DFT results

Formula & Space group & System & Theory & Remark & Result & lab value \\
\hline
Sc8Mo & I4/mmm & - & r²SCAN & - & ρλ along the worst axis 36.3 ×10⁻¹⁶ Ω m² & - \\
CdCl2-type NiI$_{2}$ & R-3m, rhombohedral & - & GW (G₀W₀@r2SCAN) & - & computed minimum direct band gap 2.35 eV; computed electronic band gap E$_{g}$ with SOC included 1.82 eV; VBM quasiparticle weight Z 0.75; renormalisation factor Z at the conduction-band minimum 0.64 & band gap = 1.58 eV (7 K, photocurrent spectroscopy); NiI2 (P-3m1): band gap = 1.76 eV (film, 2 layers, 2 K, scanning tunnelling spectroscopy) \\
HfGeSi$_{2}$O$_{8}$ & Immm, orthorhombic & - & MS2 & - & ΔE$_{f}$ -2.65 eV atom⁻¹ & - \\
RbReH2Cl8 & P-1 & - & r2SCAN+rVV10 & - & atomic volume 25.1 A^3/atom & - \\
Ti$_{8}$W$_{3}$N$_{12}$ & C2/m, monoclinic & - & r²SCAN & - & modulus of rigidity 185 GPa; Young modulus 457 GPa & - \\
Mn2Pt9Bi & P4/mmm & - & r²SCAN & - & magnetization 0.62 T; spin polarisation at the Fermi level 15 % & - \\
Ga$_{3}$PAsSb & Cm, monoclinic & keeping the Al$_{3}$PAsSb lattice & LDA & doubtful: the gap is so narrow that the bands may be crossed or inverted & computed E$_{g}$ 0.06 eV & - \\
RbCu$_{2}$SiS$_{2}$F$_{3}$ & P-4, tetragonal & - & HSE & - & atomic volume 25.0 A^3/atom & - \\